Compound & Space group & System & Theory & Result & experiment \\
\hline
CaYScO$_{4}$ (calcium yttrium scandium oxide) & Imma, No. 74 & - & PBE & density 3.82 g/cm³; energy above competing phases 33 meV/atom; cohesive energy 6.60 eV/atom & - \\
gallium monophosphide (GaP) & - & biaxially strained by +1.5% in the (001) plane & PBEsol & hole mass (harmonic mean over directions) 0.194 m_e; shear modulus (Hill average) 51.81 GPa; Young's modulus (Hill average) 127.4 GPa; energy relative to the unstrained cell 3.789 meV/atom; mean in-plane stress, positive in tension 2.011 GPa & unstrained GaP (F-43m): hole mass 0.6 m_e (single value), shear modulus 55.3 GPa (isotropic average of measured elastic constants), Young's modulus 140 GPa \\